Simulation summary

Formula  Symmetry  Case  Theory  Remark  Result  expt.
LaRh2Ga2  P4/nmm  (112) surface  r2SCAN  -  E_vac − EF 3.8 eV  -
La2NiB10  #55  -  r2SCAN  metallic, and in good metals electrons carry most of the heat  Pugh's ratio B/G 1.18; longitudinal speed of sound 8.55 km s⁻¹; transverse elastic wave velocity vt 5.40 km s⁻¹; Debye velocity 5.94 km s⁻¹; characteristic Debye temperature Θ 810 K; κph,min 2.3 W m-1 K-1  -
Ba2Pd6BSb  #166  -  r2SCAN  -  width of the hyperbolic region 0.00 eV; average interband contribution to Im(ε) in the 800–2500 nm range 28  -
RhPdZn4  #12  -  r2SCAN  metallic, and in good metals electrons carry most of the heat  Pugh's ratio B/G 3.35; longitudinal speed of sound 4.65 km s⁻¹; transverse elastic wave velocity vt 2.15 km s⁻¹; Debye velocity 2.42 km s⁻¹; characteristic Debye temperature Θ 301 K; κph,min 0.87 W m-1 K-1  -
Au(110) on AlInAs2(100) [zincblende (110)]  -  -  r2SCAN+rVV10  -  minimum atom–atom distance between film and substrate 2.46 Å; interfacial dipole energy 0.413 eV  -
Al(IO3)3 (aluminum iodate)  #173  -  r2SCAN  -  shear modulus G 24 GPa; tensile modulus 61 GPa  -
AcZn2PN4  I-42m  +1.5% biaxial strain in the (100) plane  PBEsol  -  theoretical Eg 1.4 eV  -
CaMg8Zn4  I4/mmm  -  r2SCAN  -  shortest Zn–Zn distance 2.75 Å; shortest Mg–Zn bond length 2.83 Å; shortest Ca–Mg bond length 3.39 Å  -
AsTeSe2  #1  holes in the valence band  HSE06 with spin–orbit coupling  -  highest power factor normalised by the relaxation time at 300 K 5.1 ×10¹⁰ W/(m K² s); highest power factor normalised by the relaxation time at 600 K 13 ×10¹⁰ W/(m K² s); highest power factor normalised by the relaxation time at 900 K 19 ×10¹⁰ W/(m K² s)  -
Ba2PrRuO6  #12  -  r2SCAN  -  Ba 5p PDOS per atom integrated over occupied states 5.9; Ba 5p-band center vs. VBM (occupied states) -11.54 eV; Pr 5d PDOS per atom integrated over occupied states 1.5; Pr 5d-band center vs. VBM (occupied states) -3.05 eV; Ru 4d PDOS per atom integrated over occupied states 5.5; Ru 4d-band center vs. VBM (occupied states) -4.08 eV  -
Sr2MgIn4Ga3  P-4m2  -  r2SCAN  -  strontium 4d density of states at the Fermi energy per eV per strontium atom 0.21; indium 5s density of states at the Fermi energy per eV per indium atom 0.052; indium 5p density of states at the Fermi energy per eV per indium atom 0.22; gallium 4s density of states at the Fermi energy per eV per gallium atom 0.035; gallium 4p density of states at the Fermi energy per eV per gallium atom 0.16  -
CsCe2Br7  #62  -  r2SCAN+U  -  spin splitting between the valence band edges 1.17 eV; spin splitting between the conduction band edges 0.86 eV  -
La5IrS4  #139  -  r2SCAN+rVV10  -  density of states at the Fermi energy including spin-orbit interaction 0.64 per eV per atom; cohesive energy with SOC 6.08 eV per atom  -
V15WFe4  P4/mmm  -  r2SCAN  -  vanadium 3d density of states at the Fermi energy per eV per vanadium atom 0.89; tungsten 5d density of states at the Fermi energy per eV per tungsten atom 0.45; iron 3d density of states at the Fermi energy per eV per iron atom 0.47  -
Cd2OSe  #62  300 K  r2SCAN  -  cutoff frequency for 50% of the phonon heat transport in 100 nm grains 49 cm⁻¹; cutoff frequency for 90% of the phonon heat transport in 100 nm grains 173 cm⁻¹  -
LiAlP2S6 homobilayer  -  -  r2SCAN+rVV10  -  kn 44.8 GPa/nm; interfacial shear stiffness 13.9 GPa/nm; interlayer gap between outermost atomic planes 2.929 Å  -
Rb2MgHf2O6  #148  -  r2SCAN shifted to the HSE06 gap  -  direct absorption onset at α = 1 μm⁻¹ 5.70 eV; theoretical onset–gap separation (E_onset − E_gap) 0.03 eV; direct absorption onset at α = 10 μm⁻¹ 6.48 eV; α_direct at λ = 589 nm 0.00 per μm; ideal solar cell efficiency η (thickness L = 0.5 μm, direct absorption) 0.0 %  -
RaHo2PdO5  #127  -  r2SCAN  -  volume 14 Å³ per atom  -
PtAlO2  #194  -  r2SCAN  -  density of states at the Fermi energy including spin-orbit interaction 0.11 per eV per atom; cohesive energy with SOC 5.80 eV per atom  -
KNiUSe3  #63  -  HSE06  -  theoretical minimum direct band gap 1.54 eV  -
Sr2MgWO6  C2/m  -  HSE06  -  theoretical minimum direct band gap 4.49 eV; theoretical energy gap including spin-orbit interaction 4.46 eV; theoretical SOC-corrected minimum direct gap 4.47 eV  Sr2MgWO6 (I4/m): optical gap 3.6 eV (onset of absorption, approximate), band gap 3.6 eV (powder, diffuse reflectance)
SrSi2B2O8  #62  holes in the valence band  HSE06 with spin–orbit coupling  The holes are so heavy that they may hop rather than move in bands, which the calculation assumes  Seebeck coefficient at 600 K and a carrier concentration of 1e+18 cm⁻³ 858 uV/K; Seebeck coefficient at 600 K and a carrier concentration of 1e+19 cm⁻³ 659 uV/K; Seebeck coefficient at 600 K and a carrier concentration of 1e+20 cm⁻³ 461 uV/K; Seebeck coefficient at 600 K and a carrier concentration of 1e+21 cm⁻³ 262 uV/K  -
BaPaPN4  P21/m  -  r2SCAN  -  formation energy per atom -1.4 eV per atom  -
EuRh2  #227  -  r2SCAN  -  ε″ (interband, 0.5 eV) 74; ε″ (interband, 0.75 eV) 61; ε″ (interband, 1 eV) 45; ε″ (interband, 1.25 eV) 40; ε″ (interband, 1.5 eV) 38; ε″ (interband, 2 eV) 24  -